| Formula | Symmetry | System | Functional | Result | observed |
|---|---|---|---|---|---|
| Sr2Mn2CmO7 | #107 | - | r2SCAN+U | E above hull 6 meV per atom; DOS at the Fermi level 0.08 per eV per atom; bare Sommerfeld coefficient 0.23 ×10⁻⁴ k_B/K per atom; theoretical density 7.24 g cm⁻³; total moment μ_tot 0.00 μB per formula unit; ΔHf (incl. SOC) -2.792 eV/atom | - |
| Sc4Ni2C5 | Pmm2 | - | DFT-r2SCAN | E above hull 0.0 meV per atom; E_coh per atom 6.31 eV/atom; DOS at the Fermi level 0.21 per eV per atom; bare Sommerfeld coefficient 5.5 mJ/(mol K²); theoretical density 4.57 g cm⁻³ | - |
| Co3MnN4 (cobalt manganese nitride) | #121 | - | DFT-r2SCAN | E above hull 106 meV per atom; E_coh per atom 4.62 eV/atom; DOS at the Fermi level 0.31 per eV per atom; bare Sommerfeld coefficient 5.76 mJ/(mol K²); theoretical density 6.03 g cm⁻³ | - |
| intermetallic Hf3Ti3Al2 | #47 | - | DFT-r2SCAN | E above hull 40 meV per atom; E_coh per atom 5.28 eV/atom; DOS at the Fermi level 0.86 per eV per atom; bare Sommerfeld coefficient 16.16 mJ/(mol K²); theoretical density 8.25 g cm⁻³; ΔHf (incl. SOC) -0.238 eV/atom | - |
| LaCuON | P4/nmm | - | DFT-r2SCAN | E above hull 382 meV per atom; E_coh per atom 5.28 eV/atom; DOS at the Fermi level 0.12 per eV per atom; bare Sommerfeld coefficient 1.16 mJ/(mol K²); theoretical density 6.70 g cm⁻³ | - |
| CaMgSb (calcium magnesium antimonide) | #139 | - | DFT-r2SCAN | lowest zone-center optical phonon frequency (negative if imaginary) 75.10 cm-1; average linear thermal expansion coefficient at room temperature 16.30 ×10⁻⁶ K⁻¹; Grüneisen γ(300 K) 1.530; Cp at room temperature 73.35 J/(mol K); absolute entropy at 298.15 K 106.95 J/(mol K) | - |
| intermetallic ZrNi8 | #139 | with the lattice vectors of ZrIr8 | PBEsol+DMFT | linear specific heat coefficient γ 137.70 mJ/(mol K²) | - |
| Sr3Ni3Ga8 | Immm | - | DFT-r2SCAN | E above hull 120 meV per atom; E_coh per atom 3.42 eV/atom; DOS at the Fermi level 0.28 per eV per atom; bare Sommerfeld coefficient 9.2 mJ/(mol K²); theoretical density 6.12 g cm⁻³ | - |
| intermetallic BaSr6Mg | #38 | - | DFT-r2SCAN | E above hull 34 meV per atom; E_coh per atom 1.81 eV/atom; DOS at the Fermi level 0.74 per eV per atom; bare Sommerfeld coefficient 13.84 mJ/(mol K²); theoretical density 2.72 g cm⁻³ | - |
| intermetallic CoPd | #11 | - | PBEsol+DMFT | linear specific heat coefficient γ 79.56 mJ/(mol K²) | - |
| Ba6Au5Sb (barium gold antimonide) | #71 | - | DFT-r2SCAN | E above hull 51 meV per atom; E_coh per atom 3.51 eV/atom; DOS at the Fermi level 0.74 per eV per atom; bare Sommerfeld coefficient 21.0 mJ/(mol K²); theoretical density 8.10 g cm⁻³; ΔHf (incl. SOC) -0.838 eV/atom | - |
| LaNiSi | I41md | - | DFT-r2SCAN | SC gap 0.84 meV; superconducting gap spread 30 %; superconducting London penetration depth 97 nm; coherence length in the superconducting state 36 nm; electronic specific heat coefficient γ including electron-phonon enhancement 11 mJ/(K² mol of formula units); spin-summed Fermi-level DOS 0.87 per eV per atom | Sommerfeld coefficient = 8.88 mJ/(mol K²) (from the normal-state heat capacity, on a polycrystal) |
| Ba3YSe4 (barium yttrium selenide) | #65 | - | r2SCAN+rVV10 | E above hull 47 meV per atom; E_coh per atom 4.99 eV/atom; DOS at the Fermi level 0.26 per eV per atom; bare Sommerfeld coefficient 4.96 mJ/(mol K²); theoretical density 5.28 g cm⁻³ | - |
| YFeC2 | Cc | - | PBEsol+DMFT | linear specific heat coefficient γ 10.100 mJ/(mol K²) | - |
| Y4Ga2O9 | P21/c | - | r2SCAN, quasi-harmonic to first order, at constant pressure, with the electrons' part, if any | constant-pressure heat capacity Cp at room temperature computed with the r2SCAN functional 297 J/(mol K) | - |
| TiSe2 (titanium diselenide) | #227 | - | DFT-r2SCAN | lowest zone-center optical phonon frequency (negative if imaginary) 50.80 cm-1; average linear thermal expansion coefficient at room temperature 15.97 ×10⁻⁶ K⁻¹; Grüneisen γ(300 K) 1.296; Cp at room temperature 72.03 J/(mol K); absolute entropy at 298.15 K 102.93 J/(mol K) | - |
| Ba2GaSnSe5 (barium gallium tin selenide) | #36 | - | r2SCAN+rVV10 | E above hull 49 meV per atom; E_coh per atom 4.12 eV/atom; DOS at the Fermi level 0.30 per eV per atom; bare Sommerfeld coefficient 6.30 mJ/(mol K²); theoretical density 5.50 g cm⁻³; ΔHf (incl. SOC) -1.402 eV/atom | - |
| Sm2Mo2O7 | I41/a | - | r2SCAN+U | CV,m at 50 K 36 J/(mol K); CV,m at 100 K 92 J/(mol K); CV,m at 200 K 174 J/(mol K); CV,m at 298 K 216 J/(mol K); CV,m at 600 K 256 J/(mol K); CV,m at 1000 K 267 J/(mol K) | - |
| LaAl(BO3)2 | #148 | - | DFT-r2SCAN | CV,m at 50 K 23 J/(mol K); CV,m at 100 K 58 J/(mol K); CV,m at 200 K 116 J/(mol K); CV,m at 298 K 154 J/(mol K); CV,m at 600 K 210 J/(mol K); CV,m at 1000 K 232 J/(mol K) | - |
| intermetallic LaAgAl | #62 | - | DFT-r2SCAN | E above hull 38 meV per atom; E_coh per atom 3.86 eV/atom; DOS at the Fermi level 0.78 per eV per atom; bare Sommerfeld coefficient 5.49 mJ/(mol K²); theoretical density 6.36 g cm⁻³ | - |
| Ti3TaC2N2 | #166 | (10-10)-plane biaxial strain: +2.25% | PBEsol+DMFT | linear specific heat coefficient γ 7.472 mJ/(mol K²) | - |
| CaRhCoP2 (calcium rhodium cobalt phosphide) | #119 | (100)-plane biaxial strain: +1.5%, cell clamped out of plane | PBEsol+DMFT | linear specific heat coefficient γ 10.690 mJ/(mol K²) | - |
| intermetallic LaPdPt4 | #216 | - | DFT-r2SCAN | E above hull 61 meV per atom; E_coh per atom 5.87 eV/atom; DOS at the Fermi level 0.39 per eV per atom; bare Sommerfeld coefficient 5.58 mJ/(mol K²); theoretical density 15.57 g cm⁻³; ΔHf (incl. SOC) -0.723 eV/atom | - |
| CaGaGe | C2/m | - | DFT-r2SCAN | E above hull 75 meV per atom; E_coh per atom 3.48 eV/atom; DOS at the Fermi level 0.23 per eV per atom; bare Sommerfeld coefficient 1.59 mJ/(mol K²); theoretical density 4.68 g cm⁻³ | - |